Simulation summary

| Crystal | Symmetry | System | Method | Remark | Result | observed |
|---|---|---|---|---|---|---|
| ZnMoTeO6 | P2_12_12 | n-type conduction | HSE06 + SOC | - | maximum S²σ/τ at 300 K 14 ×10¹⁰ W/(m K² s); maximum S²σ/τ at 600 K 36 ×10¹⁰ W/(m K² s); maximum S²σ/τ at 900 K 47 ×10¹⁰ W/(m K² s) | - |
| Sc2Pd9Sn | P4/mmm | - | r2SCAN | - | average QTAIM charge of Sc 1.67 e; average QTAIM charge of Pd -0.47 e; average QTAIM charge of Sn 0.88 e | - |
| Sc4Pd4Pt5 | I4/m | - | r2SCAN | - | plasma frequency ωp 3.28 eV; Fermi velocity vF (rms) 4.32 ×10⁵ m/s; ρ0λ product 21.4 ×10⁻¹⁶ Ω m²; plasma frequency along the direction where it is lowest 3.27 eV; maximum plasma energy ħω_p 3.29 eV; figure of merit ρλ along the optimal transport axis 20.6 ×10⁻¹⁶ Ω m² | - |
| TaMo3Ga2C2 | P3m1 | - | r2SCAN | metallic, and in good metals electrons carry most of the heat | bulk/shear modulus ratio 1.98; compressional wave velocity 5.90 km/s; shear wave velocity 3.24 km/s; mean sound velocity vm 3.62 km/s; Debye temperature TD 452 K; minimum lattice thermal conductivity κ_min 1.2 W/m-K | - |
| YSi2 | P6/mmm | -2% uniaxial strain along [0001] | TPSS | - | N(E) within ~0.2 eV of EF 0.570 states/eV per atom; mean Fermi speed 7.128 10⁵ m/s | - |
| cubic LaRu2(100)/cubic BaTe(100) interface | - | - | r2SCAN+rVV10 | this method failed a lab check: work of separation | work of interfacial separation 1.13 J m-2 | - |
| A-site-ordered perovskite NdCu3Fe4O12 | - | gap: own, wavelength: 248, period: 100, width: 30, height: 150 | r2SCAN+U, with independent particles | - | film refractive index at 248 nm 1.20; imaginary part of the film's refractive index at 248 nm 1.55 | - |
| Ag0.733Cu1.267ZnSnS4 | I-42m | random solid solution | r2SCAN | - | ΔEf -0.53 eV/atom | - |
| TiO2(B) | - | S_O center, 4i Wyckoff site with reduced coordinates (0.13, 0, 0.5) | r2SCAN with HSE06 band edges | further charges may be stable | free-to-bound emission linewidth at 300 K (hole capture in charge state 0) 0.67 eV | - |
| FeCuZn | I4mm | - | r2SCAN | - | average QTAIM charge of Fe 0.20 e; average QTAIM charge of Cu -0.21 e; average QTAIM charge of Zn 0.01 e | - |
| B3 AlP | - | Mo_Al center, 1/27 substitution | WC | doubtful: it includes the strain energy of another functional's geometry | substitution energy 3.13 eV | - |
| Ra2CmF8 | C2/m | - | r2SCAN | - | magnitude of the Cm spin magnetic moment with spin-orbit coupling 5.36 μB; spin contribution to the total magnetic moment with SOC 5.83 μB per formula unit | - |
| ferruccite (NaBF4) | Cmcm | - | r2SCAN+D3 | - | atomic volume 11.4 Å^3/atom | volume 12.11 Å³/atom (diffraction) |
| WO3 | P2_1/c | Fe_i center, defect formation energy minimized over growth conditions | r2SCAN with HSE06 band edges | further charges may be stable | defect formation energy ΔHD,q (q = +4, EF = EV) -8.01 eV; defect formation energy ΔHD,q (q = +3, EF = EV) -7.13 eV; defect formation energy ΔHD,q (q = +2, EF = EV) -4.61 eV; defect formation energy ΔHD,q (q = +1, EF = EV) -1.84 eV | - |
| BaSr2In2As4 | C2/m | - | r2SCAN+rVV10 shifted to the HSE06 gap | - | computed excess of the optical onset over the energy gap 0.19 eV; direct absorption onset at α = 10 μm⁻¹ 1.52 eV; linear absorption coefficient (direct transitions, 589 nm) 32 per μm; ideal solar conversion efficiency of a 0.5 micron thick PV cell without phonon-assisted absorption 9.7 % | - |
| CsAcPdO3 | C2/m | - | r2SCAN shifted to the HSE06 gap | - | RI at 589 nm (along c) 2.03; index of refraction for 589 nm light polarized perpendicular to the bc-plane 2.30; refractive index at 589 nm for light polarized along b 2.41 | - |
| Ce6IrBr10 | P-1 | - | r2SCAN+U | - | 4p orbital population per Br atom (occupied states) 5.4; bromine 4p band centre (filled states only, valence band top at zero) -4.97 eV | - |
| MgV3O6 | P1 | - | r2SCAN+U | - | compression modulus 103 GPa | - |
| In2S3 | Cmc2_1 | evaluated at temperature T = 300 K | r2SCAN+rVV10 | - | median mean free path of heat-carrying phonons 58 nm; median speed of heat-carrying phonons 1.9 km/s; κ-weighted median phonon relaxation time 21 ps | - |
| Ra2AmF8 | C2/m | - | r2SCAN | - | main component Vzz of the EFG tensor at Ra -21.9 ×10²¹ V/m²; radium electric field gradient (EFG) asymmetry parameter 0.89 | - |
| Mg2RhPt5 | Pbam | - | r2SCAN | - | 4d orbital population per Rh atom (occupied states) 8.4; rhodium 4d band centre (filled states only, Fermi level at zero) -2.35 eV; 5d orbital population per Pt atom (occupied states) 9.1; platinum 5d band centre (filled states only, Fermi level at zero) -3.42 eV | - |
| Y2MgSi2 | P4/mbm | - | r2SCAN | - | average QTAIM charge of Y 1.52 e; average QTAIM charge of Mg 0.97 e; average QTAIM charge of Si -2.01 e | - |
| C21H13ClO | P-1 | - | r2SCAN+rVV10 | - | CBM effective mass 2.90 m0 | - |
| Gd2WO6 | P2/c | - | r2SCAN | - | logarithmic volume derivative of the magnetic moment 0.02; incompressibility K 156 GPa | - |